In the gas phase, plutonium (Pu) has an ionization energy of 6.03 eV as a free atom. The measured ionization energy of americium (Am) is 5.97 eV. What is the ionization energy of Cm? It is 5.99 eV. The ionization energy of Bk is 6.20 eV. The measured ionization energy of Cf is 6.28 eV. The ionization energy of Es is 6.37 eV.